First-principles data

Within r2SCAN meta-GGA, NbFe2Ru (space group F-43m) is found to have an E_above_hull of 69 meV atom⁻¹, an E_coh of 5.60 eV atom⁻¹, a DOS at EF of 0.36 per eV per atom, a bare Sommerfeld coefficient of 3.40 mJ/(mol K²) and a ρ of 9.18 g/cm3.
Within r2SCAN meta-GGA, Ce₂LaMoN₅ (space group No. 140) is found to have an E_above_hull of 20 meV atom⁻¹, an E_coh of 6.02 eV atom⁻¹, a DOS at EF of 0.04 per eV per atom, a bare Sommerfeld coefficient of 0.81 mJ/(mol K²) and a ρ of 7.26 g/cm3.
Within r2SCAN meta-GGA, Nb₄Ta₅Ti (space group No. 123) is found to have an E_above_hull of 30 meV atom⁻¹, an E_coh of 7.00 eV atom⁻¹, a DOS at EF of 1.27 per eV per atom, a bare Sommerfeld coefficient of 29.8 mJ/(mol K²), a ρ of 12.23 g/cm3 and a spin-orbit-corrected formation energy per atom of 0.019 eV atom⁻¹.
Within r2SCAN meta-GGA, As₇Ca₄Ir₈ (space group No. 11) is found to have an E_above_hull of 0.0 meV atom⁻¹, an E_coh of 5.22 eV atom⁻¹, a DOS at EF of 0.42 per eV per atom, a bare Sommerfeld coefficient of 19.0 mJ/(mol K²), a ρ of 10.43 g/cm3 and a spin-orbit-corrected formation energy per atom of -0.711 eV atom⁻¹.
ordered Mg₀.₂Zn₀.₈Ag (space group No. 123) was studied in r2SCAN meta-GGA, where its E_above_hull equals 16 meV atom⁻¹, its E_coh equals 2.26 eV atom⁻¹, its DOS at EF equals 0.23 per eV per atom, its bare Sommerfeld coefficient equals 1.10 mJ/(mol K²) and its ρ equals 8.57 g/cm3.
Pd₂V₃ (space group No. 139) was studied in r2SCAN meta-GGA, where its E_above_hull equals 0.0 meV atom⁻¹, its E_coh equals 4.67 eV atom⁻¹, its DOS at EF equals 0.77 per eV per atom, its bare Sommerfeld coefficient equals 9.05 mJ/(mol K²) and its ρ equals 8.63 g/cm3.
Within r2SCAN meta-GGA, ZrRuPtZn (space group F-43m) is found to have an E_above_hull of 0.0 meV atom⁻¹, an E_coh of 5.49 eV atom⁻¹, a DOS at EF of 0.10 per eV per atom, a bare Sommerfeld coefficient of 0.96 mJ/(mol K²), a ρ of 11.94 g/cm3 and a spin-orbit-corrected formation energy per atom of -0.694 eV atom⁻¹.
Within r2SCAN meta-GGA, Cu7Ag (space group C2/m) is found to have an E_above_hull of 63 meV atom⁻¹, an E_coh of 3.70 eV atom⁻¹, a DOS at EF of 0.27 per eV per atom, a bare Sommerfeld coefficient of 5.12 mJ/(mol K²) and a ρ of 9.39 g/cm3.
Within r2SCAN meta-GGA, orthorhombic PtSi (space group Pnma) is found to have an E_above_hull of 0.0 meV atom⁻¹, an E_coh of 5.86 eV atom⁻¹, a DOS at EF of 0.22 per eV per atom, a bare Sommerfeld coefficient of 1.06 mJ/(mol K²), a ρ of 12.29 g/cm3 and a spin-orbit-corrected formation energy per atom of -0.665 eV atom⁻¹. Measurements on it find a density of 12.394 g/cm³ (MnP type, X-ray density) and a formation enthalpy of -120 kJ/mol (298.15 K).
Within r2SCAN meta-GGA, Pr4Mn2As5 (space group P-3m1) is found to have an E_above_hull of 0.0 meV atom⁻¹, a DOS at EF of 0.27 per eV per atom, a bare Sommerfeld coefficient of 6.9 mJ/(mol K²), a ρ of 6.24 g/cm3 and a net moment of the non-4f electrons of 0.00 μB per formula unit.
In₃Mg (space group No. 123) was studied in r2SCAN meta-GGA, where its E_above_hull equals 30 meV atom⁻¹, its E_coh equals 2.28 eV atom⁻¹, its DOS at EF equals 0.43 per eV per atom, its bare Sommerfeld coefficient equals 4.04 mJ/(mol K²) and its ρ equals 6.24 g/cm3.
Within r2SCAN meta-GGA, AlIn₂Mg₅ (space group No. 139) is found to have an E_above_hull of 47 meV atom⁻¹, an E_coh of 2.18 eV atom⁻¹, a DOS at EF of 0.39 per eV per atom, a bare Sommerfeld coefficient of 7.36 mJ/(mol K²) and a ρ of 3.61 g/cm3.
FeSnV₆ (space group No. 200) was studied in r2SCAN meta-GGA, where its E_above_hull equals 86 meV atom⁻¹, its E_coh equals 4.52 eV atom⁻¹, its DOS at EF equals 0.94 per eV per atom, its bare Sommerfeld coefficient equals 17.84 mJ/(mol K²), its ρ equals 7.17 g/cm3 and its spin-orbit-corrected formation energy per atom equals -0.031 eV atom⁻¹.
Within r2SCAN meta-GGA, AsNiTa₄ (space group No. 97) is found to have an E_above_hull of 0.0 meV atom⁻¹, an E_coh of 6.99 eV atom⁻¹, a DOS at EF of 0.51 per eV per atom, a bare Sommerfeld coefficient of 7.26 mJ/(mol K²), a ρ of 14.83 g/cm3 and a spin-orbit-corrected formation energy per atom of -0.442 eV atom⁻¹.
Within r2SCAN meta-GGA, Cu₅La (space group No. 216) is found to have an E_above_hull of 50 meV atom⁻¹, an E_coh of 3.99 eV atom⁻¹, a DOS at EF of 0.40 per eV per atom, a bare Sommerfeld coefficient of 5.64 mJ/(mol K²) and a ρ of 8.32 g/cm3. When Cu5La (Haucke compound, P6/mmm) is measured, the Sommerfeld coefficient is 14.4 mJ/(mol K²) (polycrystal, low-temperature calorimetry).
V2WRu9 (space group R3m) was studied in r2SCAN meta-GGA, where its E_above_hull equals 67 meV atom⁻¹, its E_coh equals 6.25 eV atom⁻¹, its DOS at EF equals 1.06 per eV per atom, its bare Sommerfeld coefficient equals 29.9 mJ/(mol K²), its ρ equals 12.1 g/cm3 and its spin-orbit-corrected formation energy per atom equals -0.085 eV atom⁻¹.
MnNi₃Zn₂ (space group No. 123) was studied in r2SCAN meta-GGA, where its E_above_hull equals 19 meV atom⁻¹, its E_coh equals 3.61 eV atom⁻¹, its DOS at EF equals 0.36 per eV per atom, its bare Sommerfeld coefficient equals 5.10 mJ/(mol K²) and its ρ equals 8.46 g/cm3.
Within r2SCAN meta-GGA, Fe2Zn (space group I41/amd) is found to have an E_above_hull of 22 meV atom⁻¹, an E_coh of 3.59 eV atom⁻¹, a DOS at EF of 0.42 per eV per atom, a bare Sommerfeld coefficient of 2.94 mJ/(mol K²) and a ρ of 7.99 g/cm3.
Within r2SCAN meta-GGA, As₂BaOZr₂ (space group No. 123) is found to have an E_above_hull of 100 meV atom⁻¹, an E_coh of 5.52 eV atom⁻¹, a DOS at EF of 0.41 per eV per atom, a bare Sommerfeld coefficient of 5.76 mJ/(mol K²) and a ρ of 5.81 g/cm3.
Within r2SCAN meta-GGA, Ce2GeTaN5 (space group Cmc21) is found to have an E_above_hull of 55 meV atom⁻¹, an E_coh of 6.10 eV atom⁻¹, a DOS at EF of 0.37 per eV per atom, a bare Sommerfeld coefficient of 7.83 mJ/(mol K²) and a ρ of 8.62 g/cm3.
MnPRh (space group No. 189) was studied in r2SCAN meta-GGA, where its E_above_hull equals 7 meV atom⁻¹, its E_coh equals 4.76 eV atom⁻¹, its DOS at EF equals 0.27 per eV per atom, its bare Sommerfeld coefficient equals 1.92 mJ/(mol K²) and its ρ equals 7.78 g/cm3.
Within r2SCAN meta-GGA, AlAu₆Sr (space group No. 123) is found to have an E_above_hull of 57 meV atom⁻¹, an E_coh of 3.66 eV atom⁻¹, a DOS at EF of 0.42 per eV per atom, a bare Sommerfeld coefficient of 7.92 mJ/(mol K²), a ρ of 12.86 g/cm3 and a spin-orbit-corrected formation energy per atom of -0.419 eV atom⁻¹.
Within r²SCAN+rVV10, Bi₂GaMg (space group No. 123) is found to have an E_above_hull of 204 meV atom⁻¹, an E_coh of 2.41 eV atom⁻¹, a DOS at EF of 0.54 per eV per atom, a bare Sommerfeld coefficient of 5.12 mJ/(mol K²), a ρ of 8.24 g/cm3 and a spin-orbit-corrected formation energy per atom of 0.080 eV atom⁻¹.
Within r2SCAN meta-GGA, Zr5ZnSi3 (space group P63/mcm) is found to have an E_above_hull of 99 meV atom⁻¹, an E_coh of 5.62 eV atom⁻¹, a DOS at EF of 0.75 per eV per atom, a bare Sommerfeld coefficient of 15.93 mJ/(mol K²) and a ρ of 6.09 g/cm3.
Within r2SCAN meta-GGA, Hf₆N (space group No. 163) is found to have an E_above_hull of 0.0 meV atom⁻¹, an E_coh of 6.75 eV atom⁻¹, a DOS at EF of 0.65 per eV per atom, a bare Sommerfeld coefficient of 10.71 mJ/(mol K²), a ρ of 13.15 g/cm3 and a spin-orbit-corrected formation energy per atom of -0.612 eV atom⁻¹.
Within r2SCAN meta-GGA, CoMo₂Rh₅ (space group No. 38) is found to have an E_above_hull of 24 meV atom⁻¹, an E_coh of 5.60 eV atom⁻¹, a DOS at EF of 0.70 per eV per atom, a bare Sommerfeld coefficient of 13.20 mJ/(mol K²) and a ρ of 11.58 g/cm3.
Within r2SCAN meta-GGA, BRh₃ (space group No. 44) is found to have an E_above_hull of 62 meV atom⁻¹, an E_coh of 5.80 eV atom⁻¹, a DOS at EF of 1.08 per eV per atom, a bare Sommerfeld coefficient of 10.20 mJ/(mol K²) and a ρ of 10.9 g/cm3.
Ca₅In₆ (space group No. 71) was studied in r2SCAN meta-GGA, where its E_above_hull equals 108 meV atom⁻¹, its E_coh equals 2.74 eV atom⁻¹, its DOS at EF equals 0.42 per eV per atom, its bare Sommerfeld coefficient equals 11.0 mJ/(mol K²) and its ρ equals 4.68 g/cm3.
AgBr₁₂La₇ (space group No. 148) was studied in r²SCAN+rVV10, where its E_above_hull equals 66 meV atom⁻¹, its E_coh equals 4.36 eV atom⁻¹, its DOS at EF equals 0.18 per eV per atom, its bare Sommerfeld coefficient equals 8.6 mJ/(mol K²) and its ρ equals 5.01 g/cm3.
Ag₉Al₂Sr₃ (space group No. 71) was studied in r2SCAN meta-GGA, where its E_above_hull equals 73 meV atom⁻¹, its E_coh equals 2.93 eV atom⁻¹, its DOS at EF equals 0.40 per eV per atom, its bare Sommerfeld coefficient equals 13.2 mJ/(mol K²) and its ρ equals 6.81 g/cm3.
Ca3La5Se8 (space group R-3m) was studied in r²SCAN+rVV10, where its E_above_hull equals 44 meV atom⁻¹, its E_coh equals 5.34 eV atom⁻¹, its DOS at EF equals 0.39 per eV per atom, its bare Sommerfeld coefficient equals 14.6 mJ/(mol K²) and its ρ equals 5.51 g/cm3.
Bi₄Pd₂Pt (space group No. 166) was studied in r2SCAN meta-GGA, where its E_above_hull equals 66 meV atom⁻¹, its E_coh equals 3.51 eV atom⁻¹, its DOS at EF equals 0.51 per eV per atom, its bare Sommerfeld coefficient equals 8.40 mJ/(mol K²), its ρ equals 12.15 g/cm3 and its spin-orbit-corrected formation energy per atom equals -0.157 eV atom⁻¹.